Calculated properties

DFT-r2SCAN run on Y₃Ir intermetallic (space group Pnma, #62) finished: K0 = 63 GPa
r2SCAN+U run on scheelite-type SrMoO4 (space group I41/a) finished: K0 = 73 GPa; vs measured: bulk modulus = 73 GPa (from elastic constants compiled in Landolt-Börnstein)
r2SCAN+rVV10 run on C11H9ClN2 (space group P-1) finished: K0 = 12 GPa
DFT-r2SCAN run on TbRuGa₃ intermetallic (space group Pm3̄m, #221) finished: K0 = 122 GPa
PET-OMat-S (machine-learned potential) run on Zr6AlCrO2 (space group Amm2) finished: K0 = 115 GPa
DFT-r2SCAN run on YMnCo3B (space group P6/mmm) finished: K0 = 133 GPa
DFT-r2SCAN run on Sc₂ReOs₃ intermetallic (space group P6₃/mmc, #194) finished: K0 = 249 GPa
DFT-r2SCAN run on RhSi3P3 (space group P1) finished: K0 = 132 GPa
DFT-PBEsol run on ScZn₂NiB (scandium zinc nickel boride) (space group P4/mmm, #123) finished: K0 = 129 GPa
DFT-r2SCAN run on CoSnGe (cobalt tin germanide) (space group F4̄3m, #216) finished: K0 = 120 GPa
r2SCAN+rVV10 run on Bi₁₇GdTe₁₇Se₁₈S (space group P1, #1) finished: K0 = 29 GPa
DFT-r2SCAN run on Al₅N₃As₂ (space group C2, #5) finished: K0 = 135 GPa
DFT-r2SCAN run on LiPb3 (space group I4/mmm) finished: K0 = 39 GPa
r2SCAN+rVV10 run on ordered Mg₀.₅Cd₀.₅Se (space group P4̄m2, #115) finished: K0 = 52 GPa
r2SCAN+U run on perovskite MnVO3 (space group Pnma) finished: K0 = 198 GPa
DFT-r2SCAN run on ScGaO₂ (scandium gallium oxide) (space group R3̄m, #166) finished: K0 = 125 GPa